Calculated properties

In the lab, C (Fd-3m) shows a volume of 5.67 Å³/atom (283 K, diffraction). PBEsol gives cubic diamond (C) a volume of 5.6 Å³ per atom. r2SCAN predicts that WSeBr$_{4}$ [I4, no. 79] has an ion-clamped dielectric constant (r²SCAN) of 5.05. PBEsol gives a (11-20)-oriented surface of WSiC$_{2}$ [P6$_{3}$mc, no. 186] (6.2 Å film) a mean nearest-neighbour distance of 1.887 angstrom, a slab thickness between the outermost nuclei of 4.760 angstrom and a shortest interatomic distance of 1.805 angstrom. Experiment gives TiRu (B2, Pm-3m) at ambient pressure a band gap of 0 eV (a metal, no gap). PBEsol gives B2 TiRu [Pm-3m, no. 221] (at 4.5 GPa) a calculated VBM–CBM gap of 0.00 eV. Measurements on YZn (Pm-3m) find a volume of 22.56 Å³/atom (diffraction). AM05 predicts that B2 YZn has a volume of 21.9 Å³ per atom. Tersoff (force field) gives zinc-blende GaAs [F-43m] (-4.5% biaxial strain in the (001) plane, other dimensions held) an E$_{strain}$ of 55.07 meV atom⁻¹ and a ⟨σ$_{∥}$⟩ (tension positive) of -9.615 GPa. r2SCAN gives Lu$_{2}$CuSi$_{3}$ [Imm2, no. 44] an E$_{form}$ of -0.68 eV atom⁻¹. r2SCAN predicts that Pt2Be [I4/mmm] has a volume of 12.7 Å³ per atom. r²SCAN+D4 predicts that POF$_{3}$ [P-3m1, no. 164] has a magnitude of the lattice energy of 48.1 kJ/mol and an E$_{latt}$ (no dispersion correction) of 30.1 kJ/mol. HSE06 gives CsSrBr$_{3}$ [P4/mbm, no. 127] a calculated VBM–CBM gap of 5.66 eV. optB88-vdW predicts that Li2AgAl [F-43m] has a min. optical phonon freq. at Γ (imag. as negative) of 169.4 cm^-1. r2SCAN gives Cs$_{3}$InF$_{6}$ [P2$_{1}$/c, no. 14] a volume of 22.7 Å³ per atom.